CsCl-type TiRu; PBEsol; αV/3 (300 K): 6.379 ppm/K; macroscopic Grüneisen parameter at 300 K: 1.671; isobaric heat capacity at 300 K: 46.16 J/(mol K); entropy at 298.15 K: 52.34 J/(mol K)
Lu2VAsO8 (space group No. 119); PET-OMAD-S (machine-learned potential); αV/3 (300 K): 0.048 ppm/K; macroscopic Grüneisen parameter at 300 K: 0.006; isobaric heat capacity at 300 K: 230.0 J/(mol K); entropy at 298.15 K: 267.5 J/(mol K)
HgPb3F8 (space group No. 221); PBEsol; αV/3 (300 K): 25.61 ppm/K; macroscopic Grüneisen parameter at 300 K: 2.667; isobaric heat capacity at 300 K: 299.2 J/(mol K); entropy at 298.15 K: 433.1 J/(mol K)
Mg4SiGe (space group P4/mmm); PBEsol; αV/3 (300 K): 14.73 ppm/K; macroscopic Grüneisen parameter at 300 K: 1.355; isobaric heat capacity at 300 K: 139.38 J/(mol K); entropy at 298.15 K: 166.14 J/(mol K)
Hf2CN (space group No. 123); PET-OMAD-S (machine-learned potential); αV/3 (300 K): 6.421 ppm/K; macroscopic Grüneisen parameter at 300 K: 1.754; isobaric heat capacity at 300 K: 77.56 J/(mol K); entropy at 298.15 K: 83.32 J/(mol K)
zinc-blende InP (space group F-43m); LDA; αV/3 (300 K): 4.081 ppm/K; macroscopic Grüneisen parameter at 300 K: 0.577; isobaric heat capacity at 300 K: 45.12 J/(mol K); entropy at 298.15 K: 63.72 J/(mol K); vs observed: linear thermal expansion coefficient 4.5 10⁻⁶/K (zincblende, 298 K), Grüneisen parameter 0.6 (high-temperature value, thermal expansion), heat capacity 45.4 J/(mol K) (298.15 K, evaluated compilation), standard entropy 59.8 J/(mol K) (298 K)
fcc Rh, at a pressure of 15 GPa; PBEsol; αV/3 (300 K): 5.856 ppm/K; macroscopic Grüneisen parameter at 300 K: 2.132; isobaric heat capacity at 300 K: 24.15 J/(mol K); entropy at 298.15 K: 28.40 J/(mol K); vs observed: Rh (Fm-3m) at ambient pressure: linear thermal expansion coefficient 8.3 10⁻⁶/K (273 to 373 K), heat capacity 25.5 J/(mol K) (293 K, listed as c_v); Rh (fcc, Fm-3m) at ambient pressure: Grüneisen parameter 2.2, standard entropy 7.53 cal/(mol K)
L1₂-ordered AgPd3; PET-OMAD-S (machine-learned potential); αV/3 (300 K): 13.75 ppm/K; macroscopic Grüneisen parameter at 300 K: 2.468; isobaric heat capacity at 300 K: 98.48 J/(mol K); entropy at 298.15 K: 144.20 J/(mol K)
bcc Li; PBEsol; αV/3 (300 K): 39.12 ppm/K; macroscopic Grüneisen parameter at 300 K: 0.855; isobaric heat capacity at 300 K: 23.64 J/(mol K); entropy at 298.15 K: 27.45 J/(mol K); vs observed: linear thermal expansion coefficient 46 10⁻⁶/K (298 K), Grüneisen parameter 0.878 (295 K, measured P-V-T equation of state), heat capacity 23.6 J/(mol K) (bcc), standard entropy 29.1 J/(mol K) (Na type (bcc), 298 K)
AgInTe2 (space group I-42d); PET-OMAD-S (machine-learned potential); αV/3 (300 K): 11.07 ppm/K; macroscopic Grüneisen parameter at 300 K: 1.088; isobaric heat capacity at 300 K: 98.32 J/(mol K); entropy at 298.15 K: 188.36 J/(mol K); vs observed: linear thermal expansion coefficient 5.5 10⁻⁶/K
zinc blende BP; PBEsol; αV/3 (300 K): 2.889 ppm/K; macroscopic Grüneisen parameter at 300 K: 0.697; isobaric heat capacity at 300 K: 29.38 J/(mol K); entropy at 298.15 K: 19.806 J/(mol K); vs observed: linear thermal expansion coefficient 3.2 10⁻⁶/K (zinc blende, 300 K, single-crystal XRD plus neutron powder diffraction), heat capacity 31.34 J/(mol K) (300 K, handbook value), standard entropy 27 J/(mol K)
SrPb3Se4 (space group No. 221); PET-OMAD-S (machine-learned potential); αV/3 (300 K): 20.97 ppm/K; macroscopic Grüneisen parameter at 300 K: 2.093; isobaric heat capacity at 300 K: 203.92 J/(mol K); entropy at 298.15 K: 397.84 J/(mol K)
B2 CoAl; PBEsol; αV/3 (300 K): 9.191 ppm/K; macroscopic Grüneisen parameter at 300 K: 1.675; isobaric heat capacity at 300 K: 43.92 J/(mol K); entropy at 298.15 K: 42.66 J/(mol K); vs observed: standard entropy 54.4 J/(mol K) (cubic, 298 K)
SnGeO4 (space group No. 109); PET-OMAD-S (machine-learned potential); αV/3 (300 K): 5.808 ppm/K; macroscopic Grüneisen parameter at 300 K: 1.186; isobaric heat capacity at 300 K: 110.52 J/(mol K); entropy at 298.15 K: 100.98 J/(mol K)
AlB2-type TiB2 (space group P6/mmm); PET-OMAD-S (machine-learned potential); αV/3 (300 K): 5.514 ppm/K; macroscopic Grüneisen parameter at 300 K: 1.358; isobaric heat capacity at 300 K: 44.43 J/(mol K); entropy at 298.15 K: 28.041 J/(mol K); vs observed: linear thermal expansion coefficient 8.1 10⁻⁶/K (commercial ceramic), heat capacity 10.58 cal/(mol K) (298 K), standard entropy 28.5 J/(mol K) (hexagonal, 298 K)
ScNi (space group No. 221); PET-OMAD-S (machine-learned potential); αV/3 (300 K): 13.11 ppm/K; macroscopic Grüneisen parameter at 300 K: 1.689; isobaric heat capacity at 300 K: 48.14 J/(mol K); entropy at 298.15 K: 68.56 J/(mol K)